First-principles data

| Compound | Symmetry | observed | Theory | Remark | Result |
|---|---|---|---|---|---|
| Ti3Sn2O10 | Cmm2 | - | r2SCAN meta-GGA | has imaginary modes; without LO-TO splitting | highest zone-center phonon frequency 790 cm-1 |
| Tm2Te4O11 | C2/c | volume 14.14 Å³/atom (diffraction) | r2SCAN meta-GGA | - | volume 14.1 Å³/atom |